DFT results

## Sc on an InAs(110) substrate
r2SCAN with HSE06 band edges results
remark: this method failed a lab check: a barrier's change between two contacts on one III–V crystal; this method failed a lab check: a barrier's change between two nitrides or other such compounds on Si or Ge
n-type barrier height: -0.71 eV
p-type barrier height: 0.96 eV

## Zr4O5N2 (I4cm)
r²SCAN results
splitting of the top two valence bands: 0.00 eV

## monoclinic LaAsP$_4$ (P2$_1$/m)
r²SCAN results
P a-axis RMS displacement at 298 K: 0.103 Å
r.m.s. amplitude of vibration of phosphorus parallel to the b axis at 298 K: 0.094 Å
√⟨u_c²⟩ of P at 298 K: 0.096 Å

## monoclinic Lu(SeO$_3$)F (P2$_1$/m), p-type transport
HSE06 with spin–orbit coupling results
Seebeck coefficient α for a doping density of 1e+18/cm³ at 900 K: 791 μV K⁻¹
Seebeck coefficient α for a doping density of 1e+19/cm³ at 900 K: 592 μV K⁻¹
Seebeck coefficient α for a doping density of 1e+20/cm³ at 900 K: 394 μV K⁻¹
Seebeck coefficient α for a doping density of 1e+21/cm³ at 900 K: 197 μV K⁻¹

## orthorhombic ZnGa$_6$Al (Amm2)
r²SCAN results
electric field gradient V$_{zz}$ at Zn: 2.17 ×10²¹ V/m²
EFG asymmetry parameter η at the Zn site: 0.13
Zn quadrupolar coupling magnitude: 6.40 MHz
highest nuclear quadrupole resonance frequency of zinc: 1.91 MHz
electric field gradient V$_{zz}$ at Al: 0.88 ×10²¹ V/m²
EFG asymmetry parameter η at the Al site: 0.57

## half-Heusler ScPtSb (F$\bar{4}$3m), (100) facet, ScSb termination above Pt, from the bulk band edges
r²SCAN results
surface IP: 3.7 eV

## tetragonal Ba$_5$Mg$_4$In$_4$ (I4/m)
r²SCAN results
total magnetic moment per atom: 0.0 Bohr magnetons per atom

## HfTaNb4B8 (C2/m), +2.25% biaxial strain in the (001) plane
r²SCAN results
a-axis lattice constant: 4.684 Å
b-axis length: 14.43 Å
c-axis length: 4.544 Å
mass per unit volume: 8.854 g cm⁻³
average nearest-neighbor distance ⟨d$_{NN}$⟩: 2.096 Å
shortest center-to-vertex distance in the Ta coordination polyhedron: 2.455 Å

## tetragonal KPdPSe$_4$ (I4/mcm)
HSE06 results
calculated energy gap: 2.0 eV

## monoclinic LaAg$_2$TeO$_6$ (P2$_1$/c)
r²SCAN results
mass per unit volume: 7.02 g cm⁻³

## orthorhombic Cu$_2$CdGeSe$_2$S$_2$ (Fmm2)
r2SCAN with spin–orbit coupling results
remark: The undoped crystal's own electrons and holes change the coefficient by 10 μV/K or more up to 10¹⁸ per cm³ at 600 K and up to 10¹⁹ at 900 K, and the second set's often at heavier doping and lower temperature too. Those values, of which some even have their sign reversed, hang on the gap, and on giving electrons and holes the same relaxation time. r2SCAN usually makes a gap too narrow. HSE06 gives these bands a gap of 1.19 eV
intrinsic Seebeck coefficient at room temperature with DOS scattering: -765 μV K⁻¹
intrinsic Seebeck coefficient at 600 K with DOS scattering: -359 μV K⁻¹
intrinsic Seebeck coefficient at 900 K with DOS scattering: -224 μV K⁻¹

## triclinic ScPSe$_3$S (P$\bar{1}$)
r2SCAN+rVV10 results
calculated E$_g$^dir: 1.39 eV

## trigonal Cd$_3$HgBi$_4$As$_4$ (P3m1)
MACE-MPA-0 (machine-learned potential) results
K$_0$: 27 GPa

## C11H14Cl2O (P21)
r2SCAN+rVV10 results
energy above hull (E$_{hull}$): 183 meV per atom
E$_{coh}$: 4.54 eV atom⁻¹
mass per unit volume: 1.46 g cm⁻³

## BaCa2In6O12 (P-6)
r²SCAN results
effective mass of electrons: 0.28 m₀

## monoclinic Zr$_5$Ti$_7$O$_{24}$ (Pc)
r²SCAN results
ratio of bulk modulus to shear modulus: 2.52
longitudinal sound velocity: 7.32 km/s
speed of sound (transverse waves): 3.72 km/s
mean sound velocity v$_m$: 4.17 km/s
Debye temperature θ$_D$: 563 K
minimal lattice thermal conductivity (k$_{min}$): 1.7 W m⁻¹ K⁻¹

## hexagonal AlTi$_3$N$_2$ (P6$_3$/mmc), neutral N vacancy (V$_{\mathrm{N}}$), N-rich
r²SCAN results
formation energy E$_f$: 3.8 eV

## tetragonal Sr$_2$CaAlO (P4/mmm)
r2SCAN+rVV10 results
remark: metallic, and in good metals electrons carry most of the heat
ratio of bulk modulus to shear modulus: 1.49
longitudinal sound velocity: 5.15 km/s
speed of sound (transverse waves): 3.06 km/s
mean sound velocity v$_m$: 3.39 km/s
Debye temperature θ$_D$: 342 K
minimal lattice thermal conductivity (k$_{min}$): 0.72 W m⁻¹ K⁻¹

## c-BN(110) with a tetragonal CdSnAs$_2$(110) overlayer
r2SCAN+rVV10 results
W$_{sep}$: 0.478 J/m2
shortest film–substrate distance: 2.19 Å
interface dipole potential step ΔV: -0.614 eV

## tetragonal FeNiIrZn (I$\bar{4}$m2)
r²SCAN results
fractional change in magnetic moment per fractional change in volume: 0.62
B: 206 GPa

## tetragonal Li$_2$PdAuCd$_4$ (P4/mmm)
r²SCAN results
average volume of lithium atoms by Bader partitioning: 3.6 Å³
average volume of palladium atoms by Bader partitioning: 21.9 Å³
average volume of gold atoms by Bader partitioning: 25.9 Å³
average volume of cadmium atoms by Bader partitioning: 21.4 Å³

## tetragonal Ba$_2$SrCaSb$_2$ (P$\bar{4}$m2)
HISS results
lowest zone-center optical phonon frequency (negative if imaginary): 38.18 1/cm

## orthorhombic Cs$_3$H$_2$F (Cmcm)
r²SCAN results
effective mass of electrons: 0.65 m₀

## rhombohedral Ru$_4$Nb$_3$C$_6$ (R$\bar{3}$m)
PET-OMAD-S (machine-learned potential) results
isotropic shear modulus μ (Hill approximation): 34.20 GPa
isotropic Young's modulus in the Voigt–Reuss–Hill (VRH) scheme: 98.43 GPa
elastic tensor component C$_{11}$: 401.6 GPa
elastic tensor component C$_{12}$: 197.8 GPa
elastic tensor component C$_{13}$: 220.3 GPa
elastic tensor component C$_{33}$: 341.5 GPa

## monoclinic CsLiPuCl$_5$ (C2/c)
r2SCAN+U results
Pu atomic magnetic moment μ(Pu): 4.72 μ_B

## pyrochlore ytterbium ruthenate, (111) facet, 3 O termination above YbRu$_3$ and, on the other side, 3 O termination above O
r²SCAN results
average surface energy: 1.28 J/m2
average isotropic surface stress (positive = tensile): 2.2 N/m

## zinc blende cobaltous oxide
r2SCAN+U shifted to the HSE06 gap results
zero-frequency electronic refractive index: 2.06
high-frequency dielectric constant: 4.26
real refractive index (589 nm): 2.15
direct absorption onset at α = 1 μm⁻¹: 3.29 eV
calculated offset of the absorption onset above the band gap: 0.92 eV
direct absorption onset at α = 10 μm⁻¹: 3.95 eV
experiment: CoO (Fm-3m): refractive index = 2.3 (at 589 nm), electronic permittivity = 4.98 (295 K, infrared reflectivity)

## orthorhombic ScSbTe$_3$ (Pnma), p-type transport
r2SCAN with spin–orbit coupling results
remark: The undoped crystal's own electrons and holes change the coefficient by 10 μV/K or more up to 10¹⁸ per cm³ at 600 K and up to 10¹⁹ at 900 K, and the second set's often at heavier doping and lower temperature too. Those values hang on the gap, and on giving electrons and holes the same relaxation time. r2SCAN usually makes a gap too narrow. HSE06 gives these bands a gap of 0.95 eV
Seebeck coefficient α for a doping density of 1e+18/cm³ at room temperature: 504 μV K⁻¹
Seebeck coefficient α for a doping density of 1e+19/cm³ at room temperature: 311 μV K⁻¹
Seebeck coefficient α for a doping density of 1e+20/cm³ at room temperature: 147 μV K⁻¹
Seebeck coefficient α for a doping density of 1e+21/cm³ at room temperature: 27 μV K⁻¹

## O3-NaTiO$_2$
r²SCAN results
average volume per atom: 11 Å^3/atom

## melilite-type Ca$_2$BeSi$_2$O$_7$
r²SCAN results
mass per unit volume: 3.12 g cm⁻³
energy relative to the most stable decomposition products: -11 meV per atom
E$_{coh}$: 6.32 eV atom⁻¹
experiment: density = 3.113 g/cm³ (gugiaite)

## Li3YP2 (P-3m1)
r2SCAN+rVV10 results
calculated E$_g$^dir: 1.50 eV

## monoclinic Tl$_3$BSe$_3$ (P2$_1$/m), F at the Se position (F$_{\mathrm{Se}}$), site 4f at 0.25 0.58 0.17, in the growth that favours it most
r2SCAN+rVV10 with HSE06 band edges results
energy of formation for net charge +1 with the electron chemical potential at the VBM: 0.25 eV
energy of formation for net charge 0 with the electron chemical potential at the VBM: 1.48 eV